Crystal & Symmetry & System & Method & Remark & Calculated bandgap [eV] & measured \\
\hline
Ba3P4O13 & P1 & - & DFT-HSE06 & - & 7.1 & - \\
ordered AgTe0.5S0.5 & Cmc21 & - & DFT-HSE06 & - & 0.0 & - \\
Ag2KPS4 & I-42m & with r2SCAN cell and atomic positions & LC-ωPBE & - & 7.3 & optical gap 2.92 eV (at an unstated temperature, from a Tauc plot) \\
RhFeSe2 & P-4m2 & - & HSE06+D3(BJ) & - & 0.0 & - \\
CoTi3N & Cmcm & - & DFT-r2SCAN & - & 0.0 & - \\
C32H26CuN8O10 & P-1 & - & DFT-HSE06 & - & 3.8 & - \\
Rb4Te2S5 & Cm & - & DFT-HSE06 & - & 2.2 & - \\
Al2Ga2In3P7 & I-4m2 & - & DD-PBE0+SOC & - & 1.9 & - \\
Sr2TeSe2 & I4/mmm & P = 3 GPa & DFT-PBEsol & - & 0.8 & - \\
ordered Cs0.5Rb0.5RuS2 & Cm & - & r2SCAN+rVV10 & - & 0.2 & - \\
SnTi4C2Se & P-6m2 & P = 5 GPa & DFT-r2SCAN & - & 0.0 & - \\
MgNiF6 & R-3 & - & DD-RSH-CAM & - & 7.6 & - \\
Zn3CaSb3 & P63/m & - & r2SCAN+rVV10 & - & 0.0 & - \\
Ca4ScO4N & I4/mmm & - & r2SCANh & - & 2.0 & - \\
CaCl2-type CaBr2 & - & - & AM05 & - & 4.6 & - \\
NpKRb2F6 & P21/c & - & DFT-HSE06 & - & 2.5 & - \\
Al2SeSCl2 & Pm & - & r2SCAN+D4 & - & 4.2 & - \\
C6H6N2O4 & Pc & - & DFT-HSE06 & - & 4.7 & - \\
NbF5 & P4/n & P = 1.5 GPa & DFT (LDA) & - & 5.1 & - \\
GaS & R-3m & - & N12-SX & - & 2.6 & GaS (3-layer polytype, R-3m): band gap 2.55 eV (film, room-temperature photoluminescence) \\
NiCdRbCsF6 & F-43m & - & mBJ & not the ground state & 5.7 & - \\
BaMo(PO4)2 & P-3 & - & DFT-HSE06 & - & 1.9 & - \\
Fe2Nd2O3Se2 & I4/mmm & - & DFT-HSE06 & 4f levels left out & 2.9 & - \\
PtTiSSe3 & Pm & +1.5% biaxial strain in (100), no Poisson relaxation & HSE06+D3(BJ) & - & 0.3 & - \\
BiBa4SbO & Cmcm & - & DFT-HSE06 & - & 1.1 & - \\
Mn2P & P63/mmc & - & vdW-DF-C09 & doubtful: it relaxed to a cell whose proportions differ from the given one's by over 8% & 0.0 & Mn2P (P-62m): band gap 0 eV (a metal, no gap) \\
Ag2Te2S & C2/m & - & DFT-PBEsol & - & 0.0 & - \\
Al8N4AsP3 & Cm & +2.25% [010] uniaxial strain & DFT-HSE06 & - & 0.9 & - \\
Ba2As2Se5 & P21 & - & r2SCAN+rVV10 & - & 1.2 & band gap 1.45 eV (monoclinic Ba2As2Se5 type, powder, diffuse reflectance) \\
AuSnIrSe3 & Cmcm & - & DFT-r2SCAN & - & 0.0 & - \\
CaFe2O4-type In2SrO4 & - & - & r2SCAN+rVV10 & - & 2.6 & optical gap 3.8 eV (from a Tauc plot, at an unstated temperature, by diffuse reflectance, on a powder) \\
TiCo2Be & Fm-3m & - & DFT-PBEsol & - & 0.0 & - \\